AuAg$_2$Mg$_2$ (space group C2/m, no. 12) by DFT-r2SCAN → mean Bader basin volume (Mg) 6.2 Å³, mean Bader basin volume (Ag) 23.5 Å³, mean Bader basin volume (Au) 28.8 Å³
CdZn3Te4 (space group Pm), on the lattice of MgZn3Te4 by DFT-HSE06 → calculated smallest direct gap 1.984 eV
PaN (100) (Fm$\bar{3}$m) on MgAl$_2$O$_4$ (100) (Fd$\bar{3}$m) by r²SCAN+rVV10 with HSE06 band edges (remark: this method failed a lab check: a barrier's change between two metals on one substrate) → electron barrier 2.50 eV, hole barrier 4.77 eV
AlNi$_9$Mn$_2$ (space group P4/mmm, no. 123) by DFT-r2SCAN → elastic constant (C11) 266 GPa, elastic constant (C12) 150 GPa, elastic constant (C13) 156 GPa, elastic constant (C33) 262 GPa, elastic constant (C44) 145 GPa, elastic constant (C66) 144 GPa
AlNH$_2$ (space group P3m1, no. 156), with the lattice vectors of GaNH$_2$ by HLE16 → calculated band gap 5.4 eV
Sc$_4$NS$_3$ (space group Cmmm, no. 65) by DFT-r2SCAN → resistivity times mean free path along worst axis 24.8 ×10⁻¹⁶ Ω m²
AuLaCa$_2$Ba (space group P4/mmm, no. 123) by DFT-r2SCAN → calculated band gap 0.0 eV
Na4Sc3CrSe8 (space group R-3m) by DFT-r2SCAN → mean Bader charge (Na) 0.86 e, mean Bader charge (Sc) 1.82 e, mean Bader charge (Cr) 1.32 e, mean Bader charge (Se) -1.28 e
Al$_3$Pd$_2$Sm (space group P6/mmm, no. 191) by DFT-r2SCAN → volume 18 Å³ per atom [expt.: volume = 17.76 Å³/atom (diffraction)]
C40 VSi$_2$ (space group P6$_4$22, no. 181) by PET-OMat-S (machine-learned potential) → volume 13 Å³ per atom [expt.: volume = 12.82 Å³/atom (diffraction)]
Y3Se (space group C2/m) by DFT-r2SCAN → lattice constant a 6.599 Å, lattice constant b 3.811 Å, lattice constant c 9.793 Å, density 4.784 g/cm³, mean distance to the nearest neighbour 3.067 Å, mean distance from Y to its 6 nearest neighbours 3.398 Å
FeMg$_2$O$_3$ (space group Cm, no. 8) by r²SCAN+U → mean Bader basin volume (Mg) 4.5 Å³, mean Bader basin volume (Fe) 9.1 Å³, mean Bader basin volume (O) 13.2 Å³